Experimentally, CsPbI3 (Pnma) has a volume of 44.39 Å³/atom (293 K, diffraction). HSE06 predicts that CsPbI3 (Cmcm) has a mean atomic volume of 47.7 Å^3/atom.

r2SCAN gives RbNa2LiH4 (Cmcm) a splitting of the top two valence bands of 0.00 eV.

r2SCAN+rVV10 predicts that the (010) facet of orthorhombic TlKBr4 (Pnna) (half a layer of K termination above Br, from the bulk band edges) has a surface EA of 4.26 eV.

r2SCAN gives orthorhombic AlGa2Ir2NiHf3 (Amm2) a N(EF) of 0.21 per eV per atom.

r2SCAN+rVV10 with HSE06 band edges predicts that ZnAl2O4(100)/Ge(100), coincidence cell 2 has a valence band offset of ZnAl2O4 with respect to Ge of -3.43 eV and a conduction band offset of ZnAl2O4 with respect to Ge of 1.94 eV.

HSE06 predicts that Ca2Pd3O8 (R-3m) has a calculated bandgap of 2.78 eV.

r2SCAN gives tetragonal RhCr8 (I4/mmm) an EFG tensor eigenvalue Vzz for Rh of 1.10 ×10²¹ V/m² and an EFG asymmetry parameter η at the Rh site of 0.00.

r2SCAN+rVV10 predicts that amorphous silicon zirconium oxynitride (Zr/(Si+Zr) = 0.05, N/(N+O) = 0.59) (remark: a learned potential made the glass) has a phonon heat capacity Cv(100 K) in the harmonic approximation of 0.185 kJ/(kg K), a phonon heat capacity Cv(150 K) in the harmonic approximation of 0.329 kJ/(kg K), a phonon heat capacity Cv(200 K) in the harmonic approximation of 0.459 kJ/(kg K), a phonon heat capacity Cv(250 K) in the harmonic approximation of 0.573 kJ/(kg K), a phonon heat capacity Cv(300 K) in the harmonic approximation of 0.669 kJ/(kg K) and a phonon heat capacity Cv(400 K) in the harmonic approximation of 0.814 kJ/(kg K).